DFT results

compound & space group & system & functional & remark & result & experiment \\
\hline
Co1 Mn2 Pd3 Pt2 & No. 38 & external pressure of 20 GPa & DFT-r2SCAN & - & net magnetization 1.38 μB per atom & - \\
C2 N5 Nb7 & No. 71 & (010)-plane biaxial strain: +1% & PET-OMAD-S (machine-learned potential) & - & average volume per atom 10.9 Å^3/atom & - \\
Ge1 Te4 Ti1 & - & V$_\text{Ti}^{0}$ center in a sheet, 36 atoms per supercell & DFT-HSE06 & doubtful: the run may have ended in a false, metastable or unconverged electronic or spin state & theoretical widest DOS gap near the Fermi level E$_F$ 0.387 eV; theoretical E$_{gap}$ (HOMO-LUMO) 0.000 eV & - \\
Fe1 Hg3 Mn3 Pd1 Rh4 & No. 25 & - & DFT-r2SCAN & the magnetic order is undecided & maximum atomic magnetic moment μ$_{max}$ 3.94 μB; saturation magnetic polarisation J$_s$ 1.05 T; spin polarization ratio at the Fermi energy (absolute value) 37 %; energy of the lowest non-ferromagnetic order relative to the ferromagnetic state 1 meV per magnetic atom & - \\
MgSiO$_3$ (magnesium metasilicate) & No. 11 & - & HSE06+D3 & - & frequency of the lowest Γ-point optical mode (negative values denote imaginary frequencies) 109.7 cm^-1 & - \\
As in place of Si at the interface of SiO2 on Si(110), abrupt model & - & 0.8×10¹⁴ per cm² & DFT-r2SCAN & a nearly equal site gives another shift; an idealized interface; this method failed its lab check & segregation energy relative to bulk silicon 0.03 eV & - \\
MgTe (magnesium telluride) & No. 166 & (0001)-plane biaxial strain: +0.5% & rev-vdW-DF2 & - & theoretical lowest direct bandgap 1.987 eV & unstrained MgTe (F-43m): band gap 3.5 eV (quoted in the Experimental column of Table 1) \\
V$_2$O$_5$ (divanadium pentoxide) & No. 12 & Cl$_\text{O}$ center, 4i site, fractional coordinates 0.15, 0, 0.48, in equilibrium with the competing phases the host would decompose into & r2SCAN+rVV10 with HSE06 band edges & further charges may be stable & defect formation energy at the valence band maximum (q = 0) 1.81 eV & - \\
C$_3$H$_{15}$Cl$_3$MnNO$_3$P & No. 4 & - & r2SCAN+rVV10 & - & bulk modulus K 21 GPa & - \\
ordered ZrSi$_{0.75}$Ge$_{1.25}$ & No. 8 & - & DFT-HSE06 & - & bulk modulus K 126 GPa & - \\
C1 Ga1 Mo2 & No. 187 & sheared by +2.25% between the [1$\bar{1}$00] and [11$\bar{2}$0] axes & DFT-r2SCAN & - & average distance from each atom to its closest neighbor 2.313 Å; minimum first-shell coordination distance d$_{min}$ of Mo 2.168 Å; longest center-to-vertex distance in the Mo coordination polyhedron 2.175 Å & - \\
Ba3 H1 O8 P1 Si1 & No. 5 & - & DFT-r2SCAN & - & m$_h$* along b 2.1 m_0; m$_h$* along c 3.5 m_0 & - \\
rock salt lead polonide & - & T = 300 K & r2SCAN+rVV10 & - & size of cubic forces relative to harmonic forces in per cent for classical thermal motion 29; 4ph percentage of the scattering rate of heat-carrying modes 21; 100 × κ$_C$/(κ$_P$ + κ$_C$) 6 & - \\
Ca13Nb3Si8O36 & P1 & - & DFT-r2SCAN & - & K 101 GPa & - \\
tetragonal AgInSe$_2$(103)/chalcopyrite AgGaTe$_2$(103) stack, fit 3 & - & - & r2SCAN+rVV10 & not checked against measurements & valence band discontinuity ΔE$_v$ (positive if higher in AgInSe$_2$) -0.45 eV; conduction band discontinuity ΔE$_c$ (positive if higher in AgInSe$_2$) -0.72 eV & - \\
Ba2 O6 Pa1 Pr1 & No. 14 & - & DFT-r2SCAN & - & average Bader volume per Ba atom 24.5 Å³; average Bader volume per Pr atom 17.3 Å³; average Bader volume per Pa atom 15.6 Å³; average Bader volume per O atom 15.9 Å³ & - \\
Br2 Se2 Zr1 & No. 12 & biaxially strained by -3.6% in the (001) plane, cell otherwise fixed & rVV10 & - & strain energy E$_s$ 23.00 meV/atom; mean in-plane stress (negative in compression) -3.987 GPa & - \\
In4 O9 Sc2 & No. 165 & V$_\text{In}$ center, 4d site at (1/3, 2/3, 0.02), at the chemical potential limit minimizing the defect formation energy & r2SCAN with HSE06 band edges & further charges may be stable & defect formation energy at the valence band maximum (q = -3) 10.60 eV & - \\
Am1 Cu3 O7 Ra1 Sr1 & No. 25 & - & DFT-r2SCAN & - & formation enthalpy -1.93 eV/atom & - \\
In1 N1 O4 Sr1 & No. 2 & - & DFT-r2SCAN & - & crystal density 4.81 g/cm^3; energy above the convex hull of competing phases 84 meV/atom; E$_{coh}$ per atom 4.57 eV/atom & - \\
Ca1 Ge1 O5 Ti1 & No. 15 & As$_\text{Ge}$ center & the study of a defect in HSE06 (with r2SCAN's lattice and size correction) & - & HSE06 donor ionization energy 0.46 eV; defect acceptor charge transition level (CTL) relative to E$_V$ from the HSE06 hybrid functional 4.06 eV; deepest defect transition level measured from the nearer of the VBM and CBM (HSE06) 0.46 eV & - \\
η-AuSn$_4$ & No. 68 & isolated Ca solute atom & DFT-r2SCAN & it replaces Sn; with a chemical potential of 0.0 eV for the replaced atom & ΔH$_{sol}$ (elemental solute reference) -1.71 eV & - \\
Fe1 Ni1 P1 & No. 129 & - & DFT-r2SCAN & - & reflectance at 450 nm 49 %; reflectance at 550 nm 51 %; reflectance at 633 nm 58 %; reflectance at 650 nm 58 % & - \\
Yb2YSbO6 & P21/c & - & DFT-r2SCAN & - & percentage of solar radiation absorbed by an opaque slab 82 %; fraction of daylight transmitted by a 10-nm-thick film 72 %; width of the hyperbolic frequency range 0.00 eV; mean interband ε″ (800–2500 nm) 5.2 & - \\
La2ZnPtO6 & P21/c & Zn vacancy & DD-RSH-CAM & further charges may be stable & (-/2-) level relative to the valence band maximum 0.79 eV; (-/2-) level's depth below the conduction band minimum 3.48 eV & - \\
Hg1 Mg1 S3 Zn1 & No. 44 & (100) slab, 7.9 Å thick layer & DFT-r2SCAN & - & surface energy σ 0.45 J m-2 & - \\
Au2 Rh1 Zn6 & No. 12 & - & DFT-r2SCAN & - & D(E$_F$) with spin-orbit interaction 0.23 per eV per atom & - \\
cubic perovskite sodium metaniobate & - & - & DFT-HSE06 & - & theoretical energy band gap 2.97 eV & optical gap 3.29 eV (cubic, powder, polymerised gel synthesis, UV-visible absorption) \\
CoNi2Cu3Al6 & Pm & +3% biaxial strain in the (001) plane & DFT-r2SCAN & - & net magnetization 0.07 μB per atom & - \\
BaPdAuSn2 & P4/nmm & - & DFT-r2SCAN & - & orbital-resolved DOS at E$_F$ for Ba 5d (eV⁻¹ per Ba atom) 0.55; orbital-resolved DOS at E$_F$ for Pd 4d (eV⁻¹ per Pd atom) 0.30; orbital-resolved DOS at E$_F$ for Au 5d (eV⁻¹ per Au atom) 0.10; orbital-resolved DOS at E$_F$ for Sn 5s (eV⁻¹ per Sn atom) 0.069; orbital-resolved DOS at E$_F$ for Sn 5p (eV⁻¹ per Sn atom) 0.58 & - \\
Pa2 S6 Sn1 & No. 15 & - & r2SCAN+rVV10 & - & ratio of bulk modulus to shear modulus 2.37; P-wave velocity V$_P$ 2.59 km s⁻¹; transverse sound velocity 1.34 km s⁻¹; average elastic wave velocity v$_m$ 1.51 km s⁻¹; θ$_D$ 147 K; amorphous limit of the lattice thermal conductivity 0.32 W/m·K & - \\
Ti1 Zn2 & No. 189 & in the unit cell of ScZn$_2$ & DFT-PBEsol & doubtful: the average over energy may be far from the value at the Fermi level itself, and can even change the other way & DOS near E$_F$ (about ±0.2 eV) 0.786 states/eV per atom & - \\